According to DFT-PBEsol, the (100) facet of As₂CaRhRu [#119] (slab thickness = 8.2 Å) has a calculated electronic band gap of 0.00 eV. At the r²SCAN+D3(BJ)+SOC level, Zr3S3Se2Te [P3m1] (-1.6% biaxial strain in the (0001) plane) shows a calculated electronic band gap of 0.00 eV. At the r²SCAN+U level, CaCrO₅P [#15] shows a r.m.s. amplitude of vibration of phosphorus parallel to the a axis at 298 K of 0.058 Å, an rms displacement of P along the b axis at 298 K of 0.058 Å, an rms displacement of P along c at 298 K of 0.064 Å, a r.m.s. amplitude of vibration of oxygen parallel to the a axis at 298 K of 0.080 Å, an rms displacement of O along the b axis at 298 K of 0.077 Å and an rms displacement of O along c at 298 K of 0.084 Å. At the r²SCAN+rVV10 shifted to the HSE06 gap level, PF5 [I4/m] shows a lowest photon energy with direct absorption coefficient α_dir ≥ 1 μm⁻¹ of 9.80 eV, a calculated E_onset − Eg of 0.82 eV, a lowest photon energy with direct absorption coefficient α_dir ≥ 10 μm⁻¹ of 10.20 eV, a linear absorption coefficient (direct transitions, 589 nm) of 0.00 per μm and an ideal solar cell efficiency η (thickness L = 0.5 μm, direct absorption) of 0.0 %. According to r²SCAN+rVV10, a film of rhombohedral Ni₃Se₂(112̄0) on tetragonal LiOH(001) (remark: this method failed a lab check: work of separation) has a work of separation W_sep of 0.592 J m⁻². At the r²SCAN+D4 level, Al₄Bi₃In₂P₃ [#156] shows an electronic DOS in a window of about ±0.4 eV centered on the Fermi energy of 0.124 states/eV per atom. According to DFT-HSE06, a Te atom occupying a Bi lattice site in BiGaPt₂Zr₂ [#122] (remark: further charges may be stable) has a (+/0) donor level above the valence band of 1.22 eV and a (+/0) donor level below the conduction band of 0.02 eV. At the DFT-r2SCAN level, the (111) surface of HoHg [Pm-3m] (ending in half a plane of Hg over Ho) shows a surface energy σ of 1.15 J m⁻². At the DFT-r2SCAN level, the (10-10) surface of Ba3ZrSn2O9 [P-3m1] (ending in half a plane of O over BaSnO, 2 O and BaZrO, from the bulk band edges) shows a surface ionisation energy of 6.40 eV. According to DFT-r2SCAN, OsPZr [#62] has an unscreened Drude plasma energy of 3.00 eV, a minimum unscreened ħω_p over polarizations of 2.69 eV, an energy of the lowest plasmon mode of 21.95 eV, a solar energy absorption of an opaque layer of 50 %, a luminous transmittance of a 10 nm thick film of 20 % and a spectral extent of optical hyperbolicity of 0.00 eV. At the GAM level, GaGeMn [#129] (sheared by +2.25% between the [110] and [001] axes) shows a net magnetic moment μ of 1.05 μB/atom. In experiments on unstrained GaGeMn (P4/nmm), the net moment is 0.553 μB/atom (at 4.2 K, from the saturation magnetisation). At the DFT-PBEsol level, KO₂Rh [#164] shows an elastic constant C13 of 53.83 GPa, an elastic constant C33 of 238.8 GPa, an elastic constant C44 of 34.90 GPa, a ν_VRH of 0.298, an isotropic aggregate VP of 5.898 km s⁻¹ and an aggregate shear-wave velocity VS of 3.166 km s⁻¹. According to r²SCAN+rVV10, AgPd₂Te₆ [#12] has an electron occupation of the 5p subshell per tellurium atom of 4.2 and an occupied Te 5p band centre relative to EF of -3.18 eV. According to DFT-r2SCAN, Ca₂LaRh₂ [#71] has an unscreened Drude plasma energy of 3.22 eV, a minimum unscreened ħω_p over polarizations of 2.53 eV, an energy of the lowest plasmon mode of 10.48 eV, a solar energy absorption of an opaque layer of 47 %, a luminous transmittance of a 10 nm thick film of 22 % and a spectral extent of optical hyperbolicity of 0.00 eV. According to r²SCAN+rVV10, Bi₂CuF₁₂ [#2] has a μ_Cu of 0.80 Bohr magnetons. According to r²SCAN+SOC, Ba₄CaS₅ [#166] has a valence-band split-off energy of 0.12 eV, a valence-band spin splitting of 0.00 meV, a k-linear spin-splitting coefficient of the valence band of 0.00 eV Å, a CB spin splitting of 0.00 meV and a conduction band spin splitting parameter αc of 0.00 eV Å.